DFT results

* CaTbInBr6 (P-31c): r2SCAN+rVV10 (remark: 4f levels left out) energy above the convex hull 23 meV per atom, density 4.13 g/cc
* Mg3Y2Au4, (10-10) film, about 8 Å thick (on the ordered crystal's own axes), with Ag for the outermost Au: HSE06 (remark: doubtful) DOS near EF (about ±0.2 eV) 0.429 states/eV per atom
* monoclinic ZrO2 (P21/c), La on Zr's site next to Ta on Zr's site: HSE06 (remark: the host may rearrange around La_Zr–Ta_Zr(+2); the host may rearrange around La_Zr(+2)) binding energy (Fermi level at the host's own trapped hole's level, positive if bound) -0.02 eV
* LaYAuZn (P4mm): r²SCAN La 5d partial density of states at the Fermi level per eV per La atom 0.84, La 4f partial density of states at the Fermi level per eV per La atom 0.12, Y 4d partial density of states at the Fermi level per eV per Y atom 0.69, Au 5d partial density of states at the Fermi level per eV per Au atom 0.068, Zn 3d partial density of states at the Fermi level per eV per Zn atom 0.010
* Fe5Si (P4/mmm): r²SCAN L* (CIELAB colour) 79, CIE a* 2, yellowness (b*) 2, chroma in the CIE L*a*b* colour space 3
* tetragonal TlSe, on the r2SCAN+rVV10 structure: G0W0 and the Wannier-Mott model, for the lowest exciton, which may be dark or indirect (remark: estimated for the indirect exciton, with the direct one at 1.31 eV, and with the binding by the Wannier–Mott model) calculated optical bandgap (Eg^opt) 0.69 eV [experiment: band gap = 0.73 eV (tetragonal, single crystal, indirect, optical absorption)]
* PtSnSe (Pca21), electrons in the conduction band: r2SCAN+SOC (remark: The undoped crystal's own electrons and holes change the coefficient by 10 μV/K or more up to 10¹⁸ per cm³ at 600 K and up to 10¹⁹ at 900 K, and the second set's often at heavier doping and lower temperature too. Those values hang on the gap, and on giving electrons and holes the same relaxation time. r2SCAN usually makes a gap too narrow. HSE06 gives these bands a gap of 0.67 eV) Seebeck coefficient at 900 K and a carrier concentration of 1e+18 cm⁻³ -119 uV/K, Seebeck coefficient at 900 K and a carrier concentration of 1e+19 cm⁻³ -249 uV/K, Seebeck coefficient at 900 K and a carrier concentration of 1e+20 cm⁻³ -223 uV/K, Seebeck coefficient at 900 K and a carrier concentration of 1e+21 cm⁻³ -102 uV/K
* Sc2CoSi3 (Cm): r²SCAN C_abs/V of a small sphere in water (400–700 nm) 14 μm²/μm³, C_abs/V of a small sphere in water (700–1350 nm) 4.6 μm²/μm³
* RbTmGeTe3 (P21/m): r2SCAN+rVV10 formation energy from the elements -1.08 eV atom⁻¹
* C16H13ClN2O3 (Cc): r2SCAN+rVV10 shifted to the HSE06 gap RI (long-wavelength limit) 1.93, optical dielectric constant 3.71, refractive index at 589 nm 2.07, Δn (long-wavelength limit) 0.079, birefringence value (Δn) at λ = 589 nm 0.185, constringence 7.0
* Ta3B4 (Immm), Nb_Ta (12-fold site), 1 in 15: r²SCAN substitution energy E_sub -0.14 eV
* B27.2Ca9.2Si7.5O38.1N17.9 glass: r2SCAN+rVV10 (remark: a learned potential made the glass) speed of sound (longitudinal) 6.25 km s⁻¹, transverse sound velocity 3.42 km s⁻¹
* La2OS2 (P21/c): r²SCAN shear modulus μ 36 GPa, Young's modulus 94 GPa
* Cs2UAs2O9 (Pmmn): r²SCAN volume per atom 19.4 Å3/atom [experiment: volume = 19.07 Å³/atom (293 K, diffraction)]
* CrRh2Au (P4/mmm): r²SCAN average atomic basin volume of chromium from Bader analysis 9.8 Å^3, average atomic basin volume of rhodium from Bader analysis 15.7 Å^3, average atomic basin volume of gold from Bader analysis 16.9 Å^3
* La(SO4)(OH) (P21/c): r2SCAN+SOC spin-splitting energy ΔE (VB) 0.00 meV, k-linear spin-splitting coefficient of the valence band 0.00 eV Å, conduction-band spin splitting 0.00 meV, linear spin-splitting coefficient of the conduction band 0.00 eV Å
* Ti3Zn3N (Fd-3m), (1 1 0) slab, Ti2Zn3N termination above Zn and, on the other side, Zn termination above 2 Ti: r²SCAN averaged surface energy E_surf 2.04 J m-2, mean surface stress (fxx + fyy)/2 (tension positive) 1.5 N/m
* In3AlN3As (P3m1): PET-OMat-S (machine-learned potential) lowest zone-centre optic mode frequency (negative when imaginary) 46.62 cm⁻¹
* NiPtHfO6 (P42nm): r2SCAN+U formation energy from the elements -1.69 eV atom⁻¹
* Al(OH)2Cl·2H2O (C2/c): r2SCAN+SOC spin-splitting energy ΔE (VB) 0.00 meV, k-linear spin-splitting coefficient of the valence band 0.00 eV Å, conduction-band spin splitting 0.00 meV, linear spin-splitting coefficient of the conduction band 0.00 eV Å
* K4MgU3O12 (Im-3m): r²SCAN formation energy from the elements -2.97 eV atom⁻¹
* CrHfTiO6 (P42nm): HSE06 calculated Eg 1.72 eV
* RhPtSn2 (Pmc21): r²SCAN bulk modulus K 118 GPa
* MgO(100) [Fm-3m] on a PrN(100) [Fm-3m] substrate: r2SCAN+rVV10 work of interfacial separation 0.556 J m-2, closest atomic contact across the interface 2.57 Å, interfacial dipole -0.204 eV